spinel FeCr2S4 (Fd-3m) by vdW-DF-cx → local spin moment on Fe 2.80 μ_B, local spin moment on Cr 2.49 μ_B; vs observed: ordered moment 4.2 μB (powder, for Fe, neutron diffraction), ordered moment 2.64 μB (cubic spinel, for Cr, 4 K, neutron powder diffraction)
Fe2MnGa (Fm-3m) by RPBE → local spin moment on Fe 0.00 μ_B, local spin moment on Mn 2.41 μ_B